Computed values

r2SCAN run on GaH₆LiMg (No. 5) finished: calculated band gap = 3.91 eV
HSE06 run on AgBiCd₂Se₄ (No. 156) finished: calculated band gap = 1.35 eV
HSE06 run on AcBiO₆Ra₂ (No. 148) finished: calculated band gap = 3.37 eV
PBE0 run on ordered Sr₀.₅Ca₀.₅TiO₃ (No. 121), (001)-plane biaxial strain: +1.6% finished: calculated band gap = 4.30 eV
PBE run on ordered KI₀.₅Cl₀.₅ (No. 123) finished: calculated band gap = 4.21 eV
HSE06 run on BaGaHSi (No. 156) finished: calculated band gap = 0.98 eV
HSE06 run on alpha-N₂SZr₂ finished: calculated band gap = 1.42 eV [expt.: N2SZr2 (P63/mmc): optical gap 2.9 eV (film, nanostructure, 99 nm, ellipsometry)]
r2SCAN run on defect chalcopyrite CdGa2S4 (I-4) finished: calculated band gap = 2.73 eV [expt.: band gap 3.44 eV (defect chalcopyrite, 298 K)]